{"compound": "SnGa2CaO6", "space_group": "R-3", "method": "r2SCAN", "electron DOS effective mass [m_0]": 0.37, "effective DOS N_c (T = 300 K) [cm^-3]": 5.6e+18, "energy difference between the first and second conduction bands [eV]": 3.62, "hole effective mass m_h* [m_0]": 4.1, "m_dh* [m_0]": 18, "effective valence band density of states (300 K) [cm^-3]": 2e+21}
{"compound": "Fe2BaS3", "space_group": "Pm", "experiment": "Fe2BaS3 (orthorhombic Cmcm spin ladder): ordered moment 1.29 μB (for Fe, neutron diffraction)", "method": "r2SCAN", "max. atomic-sphere spin moment m_s [μ_B]": 3.10, "energy of the most stable non-altermagnetic spin configuration with respect to the most stable altermagnetic one [meV per magnetic atom]": -142}
{"compound": "GaAu3La2Ge4", "space_group": "P-4m2", "method": "r2SCAN", "absorptive part of the interband relative permittivity at 3 eV": 15, "absorptive part of the interband relative permittivity at 5 eV": 6.4}
{"compound": "GaTl2Br3", "space_group": "Immm", "method": "r²SCAN+rVV10", "electron DOS effective mass [m_0]": 0.51, "effective DOS N_c (T = 300 K) [cm^-3]": 9.2e+18, "energy difference between the first and second conduction bands [eV]": 1.11, "hole effective mass m_h* [m_0]": 0.42, "m_dh* [m_0]": 0.79, "effective valence band density of states (300 K) [cm^-3]": 1.8e+19}
{"compound": "MgPd4Cu3", "space_group": "P4/mmm", "method": "r2SCAN", "d_NN(Pd–Cu) [angstrom]": 2.59, "d_NN(Mg–Pd) [angstrom]": 2.63}
{"compound": "PbCuDy", "space_group": "P63mc", "method": "r2SCAN", "maximum phonon energy [meV]": 21}
{"compound": "ordered Zr0.25Ti0.75", "space_group": "Pmm2", "method": "r2SCAN", "Fermi-level density of states [per eV per atom]": 0.88}
{"compound": "Ag2SrS2", "space_group": "P-3m1", "method": "r2SCAN", "electron Fröhlich coupling constant": 0.869, "conduction-band polaron binding energy [meV]": 25, "polaronic electron mass [m_0]": 0.23, "α_h": 1.69, "h⁺ polaron binding energy [meV]": 50, "polaron mass for holes [m_0]": 1.2}
{"compound": "Rb2UO2Cl4·2H2O", "space_group": "P-1", "method": "r2SCAN", "B/G": 2.84, "longitudinal wave speed c_L [km s⁻¹]": 2.55, "speed of sound (transverse waves) [km s⁻¹]": 1.25, "average sound velocity [km s⁻¹]": 1.40, "characteristic Debye temperature Θ [K]": 154, "glass limit of κ_lat [W m-1 K-1]": 0.38}
{"compound": "TaAg2Se4", "space_group": "P-42m", "method": "r²SCAN+rVV10", "ρλ along the worst axis [×10⁻¹⁶ Ω m²]": 31.6}
{"compound": "Al3CuNiIr", "space_group": "P4mm", "method": "vdW-DF2", "softest optical mode frequency at q = 0 (negative if unstable) [cm⁻¹]": 84.69}
{"compound": "Ni6Zn5Ge", "space_group": "Immm", "method": "r2SCAN", "Ge 4p electron count per atom (filled states)": 3.5, "E_F-referenced center of mass of the occupied Ge 4p partial DOS [eV]": -4.92}
{"compound": "AuNiPd2(11-20) surface", "space_group": "R-3m", "system": "9.6 Å thick film", "method": "PBEsol", "WF [eV]": 4.90}
{"compound": "CaPdAg4", "space_group": "F-43m", "method": "r2SCAN", "room-temperature resistivity [μΩ-cm]": 15.3}
{"compound": "SnIn2O5", "space_group": "Cmcm", "system": "point defect In_i, at the defect's most favorable μ limit", "method": "r²SCAN with HSE06 band edges", "remark": "further charges may be stable", "ΔE_f(q = +3) with the Fermi energy at the VBM [eV]": -6.88, "ΔE_f(q = +2) with the Fermi energy at the VBM [eV]": -4.09}
{"compound": "Bi2Rb3Cl9", "space_group": "P321", "method": "r²SCAN+rVV10", "in-plane (ab) hole effective mass [m_0]": 2.9, "m*_h,∥c [m_0]": 0.65}